When MgCdHg2Se4 (P-1) (-2.4% biaxial strain in the (010) plane) is calculated with PET-MAD-S 1.6 (machine-learned potential), the average volume per atom is 26 Å3/atom.
We ran r2SCAN meta-GGA on Hf2MoCu (P4/mmm) and found that its average volume per atom is 18 Å3/atom.
When Li4Si3B4F28 (R3) is calculated with r2SCAN meta-GGA, the average volume per atom is 15 Å3/atom.
We ran r2SCAN meta-GGA on TaTiBaKO6 (R3m) and found that its average volume per atom is 13 Å3/atom.
When KCdFBrCl (Pm) (Pm order with 57% unlike pairs) is calculated with r2SCAN meta-GGA, the average volume per atom is 27 Å3/atom.
When Fr6Te2SeS (P3) is calculated with GGA-PBEsol, the average volume per atom is 47 Å3/atom.
We ran r2SCAN meta-GGA on AsS2 (C2) and found that its average volume per atom is 25 Å3/atom.
We ran r2SCAN-L on Pd4Nb (I4/m) (-0.5% equibiaxial strain in (001)) and found that its average volume per atom is 15 Å3/atom.
We ran r2SCAN+D3(BJ) on Zn6HfO8 (Fm-3m) and found that its average volume per atom is 11 Å3/atom.
We ran r2SCAN meta-GGA on Rb2AsF5 (Cmcm) and found that its average volume per atom is 18 Å3/atom.
When PbFCl-type calcium hydride chloride (P4/nmm) is calculated with r2SCAN+rVV10, the average volume per atom is 16 Å3/atom. When it is measured, the volume is 16.96 Å³/atom (diffraction).
When C20H28Ag2N4O10S2 (P-1) is calculated with r2SCAN+rVV10, the average volume per atom is 10 Å3/atom.